First-principles data

PET-OMAD-S (machine-learned potential) predicts that ordered InAs$_{0.75}$Sb$_{0.25}$ [No. 156] has a S(298.15 K) of 82.46 J/(mol K).
PBEsol, quasi-harmonic to first order, at constant pressure gives Y$_2$CH$_2$ [No. 164] a molar heat capacity C$_p$ at 300 K using the PBEsol functional of 81.0 J/(mol K).
PBEsol, harmonic gives KPdI$_3$ [No. 10] a top-to-bottom frequency ratio of the lowest-lying gap in the PBEsol phonon spectrum (1 when there is no gap) of 1.05, an E$_{ZPE}$ from PBEsol phonons of 16.7 meV/atom, a S$_{vib}$ (298 K, PBEsol) of 264.5 J/(mol K) and a harmonic lattice specific heat at 298 K computed with the PBEsol functional of 122.0 J/(mol K).
PET-OMat, harmonic, at constant volume, on a structure that the potential relaxed and DFT didn't predicts that Li$_3$MgCo$_4$O$_8$ [No. 166] has a harmonic phonon heat capacity at 298 K calculated with a machine-learned potential of 304 J/(mol K).
As measured, Cr (Im-3m) at ambient pressure has a linear thermal expansion coefficient of 6.2 10⁻⁶/K (273 to 373 K) and a heat capacity of 23.9 J/(mol K) (at STP). As measured, Cr (bcc, Im-3m) at ambient pressure has a Grüneisen parameter of 1.5 and a standard entropy of 23.62 J/(mol K) (298 K). PET-OMAD-S (machine-learned potential) predicts that α-chromium (Cr) (8 GPa) has a directionally averaged linear coefficient of thermal expansion (CTE) at 300 K of 8.068 ×10⁻⁶ K⁻¹, an average Grüneisen parameter at 300 K of 2.041, an isobaric heat capacity at 300 K of 22.14 J/(mol K) and a S(298.15 K) of 21.65 J/(mol K).
r2SCAN, harmonic, at constant volume gives LiNi$_4$Sn$_5$ [No. 187] a harmonic heat capacity C$_V$ at 298 K (r2SCAN) of 234 J/(mol K).
PET-OMAD-S (machine-learned potential) predicts that CaCo$_2$Ge$_2$ [No. 139] has a lowest ω$_{opt}$(Γ) (< 0 if imaginary) of 142.6 cm-1, a directionally averaged linear coefficient of thermal expansion (CTE) at 300 K of 11.41 ×10⁻⁶ K⁻¹, an average Grüneisen parameter at 300 K of 1.473, an isobaric heat capacity at 300 K of 116.15 J/(mol K) and a S(298.15 K) of 143.00 J/(mol K).
PBEsol, harmonic, at constant volume predicts that Mo$_5$Re$_3$ [No. 115] has a harmonic lattice specific heat at 298 K computed with the PBEsol functional of 188.8 J/(mol K).
PET-OMAD-S (machine-learned potential) gives PdIn [No. 221] a directionally averaged linear coefficient of thermal expansion (CTE) at 300 K of 17.92 ×10⁻⁶ K⁻¹, an average Grüneisen parameter at 300 K of 2.883, an isobaric heat capacity at 300 K of 50.90 J/(mol K) and a S(298.15 K) of 87.00 J/(mol K).
r2SCAN, harmonic, at constant volume predicts that Sc2NiAs [Amm2] has a harmonic heat capacity C$_V$ at 298 K (r2SCAN) of 93.6 J/(mol K).
DFT-PBEsol predicts that Ca$_3$Al$_2$Si$_2$ [No. 71] has a lowest ω$_{opt}$(Γ) (< 0 if imaginary) of 99.40 cm-1, a directionally averaged linear coefficient of thermal expansion (CTE) at 300 K of 12.61 ×10⁻⁶ K⁻¹, an average Grüneisen parameter at 300 K of 1.196, an isobaric heat capacity at 300 K of 163.17 J/(mol K) and a S(298.15 K) of 206.85 J/(mol K).
PBEsol, quasi-harmonic to first order, at constant pressure predicts that calcium fluoroberyllate (CaBeF4) [No. 88] has a molar heat capacity C$_p$ at 300 K using the PBEsol functional of 119.4 J/(mol K).
As measured, SnAs (Fm-3m) has a Sommerfeld coefficient of 2.66 mJ/(mol K²) (from 0.4 to 6 K, by thermal relaxation calorimetry, on a crystal). r2SCAN with the coupling to phonons gives tin arsenide [No. 107] a r2SCAN Sommerfeld coefficient of 1.69 mJ/(mol K²).
r2SCAN, harmonic gives Be$_2$SiON$_2$ [No. 36] a r2SCAN ZPE of 116.0 meV/atom and a r2SCAN vibrational entropy at 298 K of 42.6 J/(mol K).
PBEsol, harmonic, at constant volume gives TiBeSi [No. 194] a harmonic lattice specific heat at 298 K computed with the PBEsol functional of 56.7 J/(mol K).
PET-OMat, quasi-harmonic to first order, at constant pressure, on a structure that the potential relaxed and DFT didn't gives Lu$_2$HfO$_5$ [No. 63] a C$_p$ at 300 K (MLIP) of 160.8 J/(mol K).
PET-OMAD, harmonic (on a structure that the potential relaxed and DFT didn't) predicts that CsAgTe [No. 129] (element: Ag) has an ω$_{upper}$/ω$_{lower}$ of the lowest phonon gap (MLIP, 1 if none) of 1.14, a vibrational zero-point energy calculated with a machine learning force field of 13.0 meV/atom, a S$_{vib}$ (298 K, MLIP) of 165.3 J/(mol K), a harmonic phonon heat capacity at 298 K calculated with a machine-learned potential of 74.1 J/(mol K), a silver phonon band centre from a machine-learned interatomic potential of 62 cm-1 and an rms displacement of Ag along one axis at 298 K from a machine-learned potential of 0.207 Å.
PET-OMAD-S (machine-learned potential) predicts that Hf$_2$ZrC$_2$N [No. 107] has a lowest ω$_{opt}$(Γ) (< 0 if imaginary) of 125.7 cm-1, a directionally averaged linear coefficient of thermal expansion (CTE) at 300 K of 6.256 ×10⁻⁶ K⁻¹, an average Grüneisen parameter at 300 K of 1.679, an isobaric heat capacity at 300 K of 115.50 J/(mol K) and a S(298.15 K) of 120.18 J/(mol K).
In experiments on In2S3 (I41/amd), the heat capacity is 118 J/(mol K) (298.15 K). In experiments on In2S3 (SOL-A), the standard entropy is 39.1 cal/(mol K) (298 K). In experiments on In2S3 (tetragonal beta, ordered-vacancy defect spinel, I41/amd), the linear thermal expansion coefficient is 6.7 10⁻⁶/K (along c, 309 to 704 K, temperature-dependent synchrotron powder XRD). DFT-PBEsol predicts that indium sulfide (In2S3) [No. 167] has a lowest ω$_{opt}$(Γ) (< 0 if imaginary) of 61.08 cm-1, a directionally averaged linear coefficient of thermal expansion (CTE) at 300 K of 9.069 ×10⁻⁶ K⁻¹, an average Grüneisen parameter at 300 K of 1.239, an isobaric heat capacity at 300 K of 116.50 J/(mol K) and a S(298.15 K) of 162.75 J/(mol K).
r2SCAN+rVV10, harmonic predicts that Zr$_2$Te$_3$Br [No. 156] has an upper-to-lower edge frequency ratio of the lowest phonon band gap (r2SCAN, 1 if no gap) of 1, a r2SCAN ZPE of 22.3 meV/atom, a r2SCAN vibrational entropy at 298 K of 247.8 J/(mol K) and a harmonic heat capacity C$_V$ at 298 K (r2SCAN) of 145.2 J/(mol K).
r2SCAN, harmonic predicts that KYCu$_2$O$_4$ [No. 123] has a r2SCAN vibrational entropy at 298 K of 181.6 J/(mol K), a lowest phonon frequency at cell-doubling wave vectors from r2SCAN (negative values denote imaginary modes) of 44 cm-1, a max. phonon frequency at q = 0 (r2SCAN, without NAC) of 584 cm-1, an average phonon frequency (r2SCAN) of 287 cm-1, a r2SCAN ZPE of 53.4 meV/atom and a wavenumber of the largest imaginary mode at the r²SCAN level (written as negative, 0 if absent) of 0 cm-1.
PET-OMAD-S (machine-learned potential) gives ordered SrSe$_{0.5}$S$_{0.5}$ [No. 123] a directionally averaged linear coefficient of thermal expansion (CTE) at 300 K of 13.42 ×10⁻⁶ K⁻¹, an average Grüneisen parameter at 300 K of 1.380, an isobaric heat capacity at 300 K of 48.84 J/(mol K) and a S(298.15 K) of 75.94 J/(mol K).
When TiO2 (rutile, P42/mnm) is measured, the standard entropy is 50.33 J/(mol K) (298 K). r2SCAN, harmonic gives baddeleyite-type TiO2 [P21/c] an upper-to-lower edge frequency ratio of the lowest phonon band gap (r2SCAN, 1 if no gap) of 1, a r2SCAN ZPE of 77.5 meV/atom and a r2SCAN vibrational entropy at 298 K of 43.2 J/(mol K).
PBEsol, harmonic gives Li$_2$NiRu$_3$Si$_2$ [No. 115] a top-to-bottom frequency ratio of the lowest-lying gap in the PBEsol phonon spectrum (1 when there is no gap) of 1.34, an E$_{ZPE}$ from PBEsol phonons of 53.3 meV/atom, a S$_{vib}$ (298 K, PBEsol) of 184.0 J/(mol K) and a harmonic lattice specific heat at 298 K computed with the PBEsol functional of 166.4 J/(mol K).